- amorphous 39.4In₂O₃–18.1Ga₂O₃–28.3SnO₂–14.2ZnO (mol%): r2SCAN+rVV10 (remark: a learned potential made the glass) harmonic heat capacity (100 K) 0.174 J/(g K), harmonic heat capacity (150 K) 0.253 J/(g K), harmonic heat capacity (200 K) 0.314 J/(g K), harmonic heat capacity (250 K) 0.360 J/(g K), harmonic heat capacity (300 K) 0.393 J/(g K), harmonic heat capacity (400 K) 0.434 J/(g K)
- cubic scandium mononitride, temperature: 300, bands: hse06, carriers: holes, doping: 19: AMSET without the carriers' screening of phonons (r2SCAN's bands fitted to HSE06's, with spin-orbit coupling) Seebeck coefficient with 10¹⁹ holes per cm³ at 300 K by AMSET 230 μV/K, peak power factor with holes at 300 K by AMSET 20.7 μW/(cm K²), peak power factor with holes at 300 K by AMSET along the best axis 20.7 μW/(cm K²), ratio of the best axis's peak power factor with holes at 300 K by AMSET to the worst axis's at that doping 1.0, peak figure of merit with holes at 300 K for an assumed lattice 0.56
- Sr₃Al₃Ge₂SbO₁₄ (P321), (101̄0) face, outermost layer O, subsurface Sr, from the bulk band edges: HSE surface electron affinity 2.85 eV
- metastrengite (FePO₄·2H₂O): r2SCAN+U rms displacement along one axis at 298 K (Fe) 0.077 Å, rms displacement along one axis at 298 K (H) 0.169 Å, rms displacement along one axis at 298 K (P) 0.072 Å, rms displacement along one axis at 298 K (O) 0.107 Å
- Zn(NO₃)₂·2H₂O (P2₁/c), holes: r2SCAN + spin-orbit coupling highest power factor over relaxation time (300 K) 6.9 ×10¹⁰ W/(m K² s), highest power factor over relaxation time (600 K) 10 ×10¹⁰ W/(m K² s), highest power factor over relaxation time (900 K) 11 ×10¹⁰ W/(m K² s)
- MgNi₄Sn₆ (I4̄2m): r²SCAN mean Bader charge (Mg) 1.57 e, mean Bader charge (Ni) -0.51 e, mean Bader charge (Sn) 0.08 e
- chalcopyrite copper gallium disulfide, -1% axial strain in the [110] direction: HSE (remark: without LO-TO splitting) highest zone-center phonon 367 cm-1 [experiment: unstrained CuGaS2 (chalcopyrite, I-42d): highest zone-centre phonon = 372 cm⁻¹ (Raman spectroscopy)]
- C₉H₉NO₄ (P1̄): r2SCAN+rVV10 mean Bader basin volume (C) 9.1 Å³, mean Bader basin volume (H) 5.8 Å³, mean Bader basin volume (O) 16.0 Å³, mean Bader basin volume (N) 6.8 Å³